First-principles data

## K4NaCe3S8 (R-3m, rhombohedral)
r²SCAN+rVV10 results
average volume per atom: 26.8 Å^3/atom

## AgGa2Sn2 (P4/mbm, tetragonal)
r2SCAN meta-GGA results
average volume per atom: 21.8 Å^3/atom

## C18H10F12I2N2 (P-1, triclinic)
r²SCAN+rVV10 results
average volume per atom: 11.6 Å^3/atom
experiment: volume = 12.74 Å³/atom (273 K, diffraction)

## KLiCrO4 (I-4, tetragonal), +2% (001) biaxial strain
GGA-PBEsol results
average volume per atom: 17.6 Å^3/atom
experiment: unstrained KLiCrO4 (Pna21): volume = 15.01 Å³/atom (diffraction)

## ordered Zr0.5Ti0.5Sb (R-3m, rhombohedral)
PET-OMat-S (machine-learned potential) results
average volume per atom: 23.5 Å^3/atom

## Cu2NiSn (P4/mmm, tetragonal), uniaxially strained by -3% along [110]
r2SCAN meta-GGA results
average volume per atom: 13.3 Å^3/atom
experiment: unstrained Cu2NiSn (Fm-3m): volume = 13.26 Å³/atom (diffraction)

## Sc2PdAu3 (P4mm, tetragonal)
r²SCAN+SOC results
average volume per atom: 17.8 Å^3/atom

## CaZn2 (Imma, orthorhombic)
r²SCAN+rVV10 results
average volume per atom: 20.3 Å^3/atom

## Ba2MnMoO6 (R-3m)
r²SCAN+U results
average volume per atom: 14.3 Å^3/atom
experiment: Ba2MnMoO6 (Fm-3m): volume = 13.69 Å³/atom (diffraction)

## AgCuAl6 (Fm-3m)
PET-OMAD-S (machine-learned potential) results
average volume per atom: 15.4 Å^3/atom

## ordered Rb0.5Cs0.5Ag2P (I-4m2, tetragonal)
AM05 results
average volume per atom: 32.0 Å^3/atom

## Ca2LuS3 (P-3m1, trigonal)
r2SCAN meta-GGA results
average volume per atom: 21.6 Å^3/atom